DFT results

Experimentally, Cd2Nb2O7 (Fd-3m) has a volume of 12.67 Å³/atom (diffraction). Calculations on cubic pyrochlore Cd₂Nb₂O₇ with r2SCAN yield an average volume per atom of 12.7 Å³/atom.
Calculations on ZnHfN₂ (I4₁/amd) with r2SCAN yield a 11 component of the elastic stiffness tensor in Voigt notation of 405 GPa, a 12 component of the elastic stiffness tensor in Voigt notation of 209 GPa, a 13 component of the elastic stiffness tensor in Voigt notation of 146 GPa, a 33 component of the elastic stiffness tensor in Voigt notation of 163 GPa, a 44 component of the elastic stiffness tensor in Voigt notation of 127 GPa and a 66 component of the elastic stiffness tensor in Voigt notation of 160 GPa.
With DFT (HSE06), we obtain for MgVO₃ (Pnma) a bandgap of the HSE06 calculation used as input to G0W0 of 2.03 eV.
Calculations on Ra₃Ta₂O₈ (R3̄m) with r2SCAN yield an in-plane (ab) hole effective mass of 11 m₀ and an effective mass of holes in the c direction of 3.8 m₀.
With r2SCAN, we obtain for CuInCr₄S₈ (R3m) a Cu-site Vzz of -0.54 ×10²¹ V/m², an EFG asymmetry parameter η at the Cu site of 0.00, an absolute value of the nuclear quadrupole coupling constant of copper of 2.85 MHz, a highest zero-field quadrupole resonance frequency of the Cu nuclei of 1.43 MHz, an In-site Vzz of -1.65 ×10²¹ V/m² and an EFG asymmetry parameter η at the In site of 0.00.
Calculations on Sc₃As₂S (Immm) (at a pressure of 5 GPa) with PBEsol yield a wavenumber of the lowest-lying optical phonon at the Brillouin zone centre (negative if imaginary) of 110.6 cm^-1.
Calculations on B₆P₂AsSb₃ (P3m1) with r2SCAN (remark: without LO-TO splitting) yield a highest Γ-point phonon frequency of 756 cm^-1.
Calculations on Ba₄Sr₂La₂Co₄O₁₅ (Cc) with r2SCAN+U yield a me* along b of 33 m₀ and a me* along [101] of 42 m₀.
Calculations on ScZrCS (P-6m2) with r2SCAN yield an ε″ (interband, 0.5 eV) of 0.05, an ε″ (interband, 0.75 eV) of 0.03, an ε″ (interband, 1 eV) of 1.3, an ε″ (interband, 1.25 eV) of 6.2, an ε″ (interband, 1.5 eV) of 9.8 and an ε″ (interband, 2 eV) of 9.5.
With r2SCAN, we obtain for RuRh2Pt6 (C2/m) a Ru spin moment magnitude (with SOC) of 0.68 μB and a Rh spin moment magnitude (with SOC) of 0.13 μB.
As measured, Co3O4 (Fd-3m) has a thermal conductivity of 12.8 W/(m K). With r2SCAN+U, we obtain for Co3O4 (Fd-3m) (at 300 K) a lattice thermal conductivity κL of 67 W/(m·K), an isotopically pure κph of 67 W/(m·K), a κL at 100 nm grain size of 26 W/(m·K), a lattice thermal diffusivity of 22 mm²/s, a CV/V of 3.04 MJ/(m³ K) and a heat-capacity-weighted phonon–phonon linewidth in per cent of frequency of 0.32.
Calculations on Zn2GeSiN4 (I-4) with r2SCAN yield an ordinary index of refraction no (E ⊥ c) of 2.277 and a refractive index for light polarized along the c axis of 2.268.
Calculations on Ca₂Cu₄Si₃P (P4mm) with r2SCAN yield an ε″ (interband, 0.5 eV) of 38, an ε″ (interband, 0.75 eV) of 18, an ε″ (interband, 1 eV) of 15, an ε″ (interband, 1.25 eV) of 9.8, an ε″ (interband, 1.5 eV) of 9.3 and an ε″ (interband, 2 eV) of 13.
With r2SCAN, we obtain for SrHg2Sn2 (C2/m) an average volume per atom of 28.3 Å³/atom.
Calculations on CsH2I (Pmmn) (+1.6% biaxial strain in the (001) plane) with r2SCAN yield a wavenumber of the lowest-lying optical phonon at the Brillouin zone centre (negative if imaginary) of -163.8 cm^-1, a mean electronic dielectric constant ε∞ of 2.617 and a directionally averaged long-wavelength refractive index of 1.618.
Calculations on Cu₃TaS₃Te (R3m) (under +2.25% shear between [0001] and [11̄00]) with TM yield a computed band gap of 1.48 eV.
With r2SCAN, we obtain for ZrPd6Al5 (Cmmm) a spectral reflectance R(λ) at 450 nm of 50 %, a spectral reflectance R(λ) at 550 nm of 55 %, a spectral reflectance R(λ) at 633 nm of 57 % and a spectral reflectance R(λ) at 650 nm of 58 %.
Calculations on PuRhBi (Pnma) with r2SCAN yield a Bader partial charge averaged over Pu sites of 1.31 e, a Bader partial charge averaged over Rh sites of -0.97 e and a Bader partial charge averaged over Bi sites of -0.33 e.
With r2SCAN+U, we obtain for VP₂O₇ (P2₁/c) an E_f of -2.46 eV atom⁻¹.
With r2SCAN with HSE06's shift, we obtain for amorphous Sb59Te30S11 (remark: a learned potential made the glass; this method failed a lab check: Tauc gap, between like materials) a computed Tauc gap of 0.363 eV.
Calculations on Li3NbS3Te (R3m) (+2% biaxial strain in the (0001) plane, other dimensions held) with PBEsol yield a wavenumber of the lowest-lying optical phonon at the Brillouin zone centre (negative if imaginary) of 55.91 cm^-1, a mean electronic dielectric constant ε∞ of 3.499, a directionally averaged long-wavelength refractive index of 1.871 and a birefringence (ne − no) of 0.094.
With HSE06, we obtain for a Rh-on-Al substitution (Rh_Al) in Hf₁₂.₅Al₂₅O₆₂.₅ glass (remark: this method failed its lab check; a learned potential made the glass) a standard deviation over sites of the +1/0 transition level above the valence band edge of 0.37 eV, a standard deviation over sites of the 0/-1 transition level above the valence band edge of 0.32 eV and a standard deviation over sites of the -1/-2 transition level above the valence band edge of 0.53 eV.
Calculations on orthorhombic PdSe₂ (structure relaxed with r2SCAN+rVV10) with HISS yield a computed direct band gap of 1.55 eV.
With r2SCAN+rVV10, we obtain for LaAuSe₂ (Pbcm) an E_f of -1.48 eV atom⁻¹.